NiCu2Sn2 (P-6m2) by HSE12s => cell volume per atom 16 Å3/atom
GaCl2Br (C2/m) by rVV10 => cell volume per atom 30 Å3/atom
NiRuPt2 (Pmmm) by r2SCAN => cell volume per atom 14 Å3/atom
W2Re2CN (P-6m2) by PBEsol => cell volume per atom 12 Å3/atom
RuCu5Pd3 (Imm2) by SevenNet-0 (machine-learned potential) => cell volume per atom 13 Å3/atom
Ti5WIn2 (I4/mmm) by rev-vdW-DF2 => cell volume per atom 18 Å3/atom
Cd2UF8 (I-42m) by r2SCAN+U => cell volume per atom 15 Å3/atom
ScTiNi (Pnma) by HSE06 => cell volume per atom 17 Å3/atom
Zr8Co2Pt (C2/m) by r2SCAN => cell volume per atom 20 Å3/atom
Sb2TeSe2 (C2/m) by PET-OMat-S+D3(BJ) (machine-learned potential) => cell volume per atom 28 Å3/atom [measured: Sb2TeSe2 (R3m): volume = 28.79 Å³/atom (diffraction)]
Li3Zr3PdPt2Ga3 (Imm2) by PBEsol => cell volume per atom 15 Å3/atom
Sm2Te (R-3m) by HSE06 => cell volume per atom 34 Å3/atom